Calculated properties

K₃US₄ (space group P2/c, monoclinic) | HSE06 | calculated band gap 2.7 eV
LaCuS₂ (space group P3m1, trigonal), [0001]–[11̄00] shear strain: +2.25% | r²SCAN | calculated band gap 1.8 eV
BaMgPt (space group P4/nmm, tetragonal) | r²SCAN | calculated band gap 0.0 eV
YTaNi₂Sn₂ (space group Pmn2₁, orthorhombic) | HSE06 | calculated band gap 0.4 eV
omega-phase Nb, uniaxial [11̄00] strain of +3% | r²SCAN | calculated band gap 0.0 eV [experimental value: unstrained Nb (phase not stated): band gap = 0 eV (a metal, no gap)]
Zn4B6O12Se (space group I-43m) | HSE06 | calculated band gap 6.2 eV [experimental value: band gap = 4.42 eV (optical)]
S (space group P2₁/c, monoclinic), (010) biaxial strain, ε = +2% | revM06 | calculated band gap 5.0 eV [experimental value: unstrained S (native sulfur, Fddd): band gap = 2.6 eV (approximate)]
RuFeP₄ (space group P2/m, monoclinic) | M05 | calculated band gap 1.7 eV
Hg₃Zn₃S₄Se₂ (space group P3m1, trigonal) | r²SCAN | calculated band gap 0.2 eV
Li3WO4 (space group P-1) | HSE06 | calculated band gap 2.0 eV
HfZrV₂Se₈ (space group C2/m, monoclinic) | PBEsol+DMFT | calculated band gap 0.0 eV
Na₂BiAsTe₄ (space group P2/m, monoclinic) | HSE06 | calculated band gap 1.1 eV